When amorphous Hf0.77Ti0.13Si0.1O2 is calculated with r²SCAN+rVV10 (remark: a learned potential made the glass), the vibrational entropy at room temperature is 2.32 k_B per atom and the zero-point energy is 72.2 meV per atom.

When Ba3Te2O9 (P63/mmc) (element: O) is calculated with r²SCAN+rVV10, harmonic, at constant volume, the C_V(298 K) from r2SCAN harmonic phonons is 274 J/(mol K).

We ran DFT-r2SCAN on La4Mg3Ga (P4/mmm) and found that its ΔE_hull is 30 meV per atom, its E_coh is 3.21 eV per atom, its total DOS at the Fermi energy is 1.00 per eV per atom, its bare electronic specific heat coefficient γ is 18.80 mJ/(mol K²) and its crystal density is 4.79 g/cm3.

When 1T''-vanadium ditelluride (VTe2) (C2/m, #12) is calculated with PBEsol+DMFT, the Sommerfeld coefficient is 9.456 mJ/(mol K²).

When orthorhombic FeY2Ge4 (Amm2, #38) is calculated with DFT-r2SCAN, the ΔE_hull is 29 meV per atom, the E_coh is 4.64 eV per atom, the total DOS at the Fermi energy is 0.39 per eV per atom, the bare electronic specific heat coefficient γ is 6.44 mJ/(mol K²) and the crystal density is 6.32 g/cm3.

We ran DFT-r2SCAN on MgZn (Cmmm) and found that its ΔE_hull is 44 meV per atom, its E_coh is 1.67 eV per atom, its total DOS at the Fermi energy is 0.31 per eV per atom, its bare electronic specific heat coefficient γ is 1.44 mJ/(mol K²) and its crystal density is 4.27 g/cm3.

When cubic CuAuLaCa (F-43m, #216) is calculated with DFT-PBEsol, the lowest zone-center optical phonon frequency (negative if imaginary) is 53.89 cm⁻¹, the mean coefficient of linear thermal expansion at room temperature is 14.75 ppm/K, the Grüneisen parameter at room temperature is 1.559, the Cp (300 K) is 101.56 J/(mol K) and the entropy at 298.15 K is 191.76 J/(mol K).

When CaNiIn4 (Pmma) is calculated with DFT-r2SCAN, the ΔE_hull is 59 meV per atom, the E_coh is 3.06 eV per atom, the total DOS at the Fermi energy is 0.37 per eV per atom, the bare electronic specific heat coefficient γ is 5.22 mJ/(mol K²) and the crystal density is 6.87 g/cm3.

We ran DFT-r2SCAN on hexagonal AlGaZn2Zr2 (P-6m2, #187) and found that its ΔE_hull is 12 meV per atom, its E_coh is 3.99 eV per atom, its total DOS at the Fermi energy is 0.35 per eV per atom, its bare electronic specific heat coefficient γ is 4.92 mJ/(mol K²) and its crystal density is 6.58 g/cm3.

When monoclinic ScAgF4 (P2_1/c, #14) is calculated with DFT-r2SCAN, the lattice vibrational entropy at 50 K is 30.6 J/(mol K), the lattice vibrational entropy at 100 K is 70.2 J/(mol K), the lattice vibrational entropy at 200 K is 136.8 J/(mol K), the lattice vibrational entropy at 298 K is 185.4 J/(mol K), the lattice vibrational entropy at 600 K is 282.6 J/(mol K) and the lattice vibrational entropy at 1000 K is 357.0 J/(mol K).

We ran DFT-r2SCAN on trigonal lithium tetrafluoroborate (LiBF4) (P3_121, #152) and found that its lattice vibrational entropy at 50 K is 22.8 J/(mol K), its lattice vibrational entropy at 100 K is 50.4 J/(mol K), its lattice vibrational entropy at 200 K is 94.8 J/(mol K), its lattice vibrational entropy at 298 K is 130.8 J/(mol K), its lattice vibrational entropy at 600 K is 213.0 J/(mol K) and its lattice vibrational entropy at 1000 K is 282.6 J/(mol K).

We ran DFT-r2SCAN on monoclinic LaTeO4F (C2/m, #12) and found that its heat capacity C_v at 50 K is 40.6 J/(mol K), its heat capacity C_v at 100 K is 80.5 J/(mol K), its heat capacity C_v at 200 K is 120.4 J/(mol K), its heat capacity C_v at 298 K is 140.0 J/(mol K), its heat capacity C_v at 600 K is 162.4 J/(mol K) and its heat capacity C_v at 1000 K is 170.1 J/(mol K).

We ran PBEsol+DMFT on rhombohedral Al4Ti (R-3m, #166) and found that its Sommerfeld coefficient is 7.010 mJ/(mol K²).

We ran DFT-PBEsol on MgSnPSb (I212121) and found that its lowest zone-center optical phonon frequency (negative if imaginary) is 53.82 cm⁻¹, its mean coefficient of linear thermal expansion at room temperature is 2.773 ppm/K, its Grüneisen parameter at room temperature is 0.291, its Cp (300 K) is 92.56 J/(mol K) and its entropy at 298.15 K is 142.40 J/(mol K).

We ran DFT-r2SCAN on AcScMgGe2 (I-4m2) and found that its ΔE_hull is 13 meV per atom, its E_coh is 4.18 eV per atom, its total DOS at the Fermi energy is 0.23 per eV per atom, its bare electronic specific heat coefficient γ is 2.75 mJ/(mol K²), its crystal density is 6.08 g/cm3 and its heat of formation with spin-orbit effects included is -0.773 eV per atom.

When orthorhombic AlAu5Ag2 (Pbam, #55) is calculated with DFT-r2SCAN, the ΔE_hull is 20 meV per atom, the E_coh is 3.45 eV per atom, the total DOS at the Fermi energy is 0.28 per eV per atom, the bare electronic specific heat coefficient γ is 5.36 mJ/(mol K²), the crystal density is 14.82 g/cm3 and the heat of formation with spin-orbit effects included is -0.148 eV per atom.

We ran DFT-r2SCAN on tetragonal SnPdRhMn (I-4m2, #119) and found that its ΔE_hull is 43 meV per atom, its E_coh is 4.53 eV per atom, its total DOS at the Fermi energy is 0.36 per eV per atom, its bare electronic specific heat coefficient γ is 3.40 mJ/(mol K²), its crystal density is 10.07 g/cm3 and its heat of formation with spin-orbit effects included is -0.515 eV per atom.

When L21 Co2TiGe is calculated with PBEsol+DMFT (remark: doubtful: differences from other cells or methods may come from unequal k-meshes, smearings or other settings), the Sommerfeld coefficient is 24.060 mJ/(mol K²).

When orthorhombic NbTi3N4 (Pmm2, #25) is calculated with PBEsol+DMFT, the Sommerfeld coefficient is 21.704 mJ/(mol K²).

We ran r²SCAN+U on monoclinic FeLiAs2O7 (C2, #5) and found that its heat capacity C_v at 50 K is 32 J/(mol K), its heat capacity C_v at 100 K is 84 J/(mol K), its heat capacity C_v at 200 K is 158 J/(mol K), its heat capacity C_v at 298 K is 199 J/(mol K), its heat capacity C_v at 600 K is 248 J/(mol K) and its heat capacity C_v at 1000 K is 264 J/(mol K).

When NaAlH4 (I41/a) is calculated with DFT-r2SCAN, the heat capacity C_v at 50 K is 15.6 J/(mol K), the heat capacity C_v at 100 K is 36.0 J/(mol K), the heat capacity C_v at 200 K is 58.8 J/(mol K), the heat capacity C_v at 298 K is 76.8 J/(mol K), the heat capacity C_v at 600 K is 111.0 J/(mol K) and the heat capacity C_v at 1000 K is 130.8 J/(mol K). Experimentally, it has a heat capacity of 85.5 J/(mol K).

We ran DFT-r2SCAN on monoclinic FeTa3 (P2_1/m, #11) and found that its ΔE_hull is 111 meV per atom, its E_coh is 7.08 eV per atom, its total DOS at the Fermi energy is 0.60 per eV per atom, its bare electronic specific heat coefficient γ is 5.64 mJ/(mol K²), its crystal density is 15.14 g/cm3 and its heat of formation with spin-orbit effects included is 0.046 eV per atom.

When MgZn2Al3 (Immm) is calculated with DFT-r2SCAN, the ΔE_hull is 78 meV per atom, the E_coh is 2.58 eV per atom, the total DOS at the Fermi energy is 0.30 per eV per atom, the bare electronic specific heat coefficient γ is 4.20 mJ/(mol K²) and the crystal density is 3.81 g/cm3.

When TaSe2 (P-1) is calculated with r²SCAN+rVV10, the ΔE_hull is 21 meV per atom, the E_coh is 5.50 eV per atom, the total DOS at the Fermi energy is 0.28 per eV per atom, the bare electronic specific heat coefficient γ is 1.98 mJ/(mol K²), the crystal density is 8.44 g/cm3 and the heat of formation with spin-orbit effects included is -0.915 eV per atom. Experiment gives TaSe2 (2H, P63/mmc) a density of 8.66 g/cm³. Experiment gives TaSe2 (P63/mmc) a Sommerfeld coefficient of 4.5 mJ/(mol K²) (with the Fermi surface partly gapped by charge-density waves, from the heat capacity).

When orthorhombic Nb2ScC3 (Pnma, #62) is calculated with DFT-r2SCAN, the ΔE_hull is 0.0 meV per atom, the E_coh is 7.36 eV per atom, the total DOS at the Fermi energy is 0.24 per eV per atom, the bare electronic specific heat coefficient γ is 3.36 mJ/(mol K²) and the crystal density is 6.42 g/cm3.

We ran PBEsol+DMFT on tetragonal Cu5Cr (P4/mmm, #123) (remark: not the ground state) and found that its Sommerfeld coefficient is 12.120 mJ/(mol K²).

We ran DFT-PBEsol on Sc3GaO (Pm-3m) and found that its lowest zone-center optical phonon frequency (negative if imaginary) is 149.2 cm⁻¹, its mean coefficient of linear thermal expansion at room temperature is 10.50 ppm/K, its Grüneisen parameter at room temperature is 1.564, its Cp (300 K) is 112.65 J/(mol K) and its entropy at 298.15 K is 132.00 J/(mol K).

We ran PBEsol+DMFT on tetragonal CuPt4Ni3 (P4/mmm, #123) and found that its Sommerfeld coefficient is 52.448 mJ/(mol K²).

We ran DFT-r2SCAN on monoclinic BiLu3O3 (C2/m, #12) and found that its lattice vibrational entropy at 50 K is 31.5 J/(mol K), its lattice vibrational entropy at 100 K is 82.6 J/(mol K), its lattice vibrational entropy at 200 K is 161.7 J/(mol K), its lattice vibrational entropy at 298 K is 219.1 J/(mol K), its lattice vibrational entropy at 600 K is 332.5 J/(mol K) and its lattice vibrational entropy at 1000 K is 419.3 J/(mol K).

We ran DFT-r2SCAN on NiCu3Al6 (P3m1) and found that its ΔE_hull is 12 meV per atom, its E_coh is 4.12 eV per atom, its total DOS at the Fermi energy is 0.26 per eV per atom, its bare electronic specific heat coefficient γ is 6.0 mJ/(mol K²) and its crystal density is 4.79 g/cm3.

We ran a learned potential, harmonic, on a structure that the potential relaxed and DFT didn't on rhombohedral Al4Ta2C5 (R-3m, #166) and found that its first phononic band gap edge ratio from a machine-learned interatomic potential (upper/lower, 1 when there is no gap) is 1.04, its MLIP zero-point energy E_ZPE is 83.5 meV per atom and its vibrational entropy at 298 K from a machine-learning potential is 168 J/(mol K).

When tetragonal Ti2YGe2 (I4/mmm, #139) is calculated with DFT-r2SCAN, the ΔE_hull is 70 meV per atom, the E_coh is 5.03 eV per atom, the total DOS at the Fermi energy is 0.32 per eV per atom, the bare electronic specific heat coefficient γ is 3.85 mJ/(mol K²) and the crystal density is 5.68 g/cm3.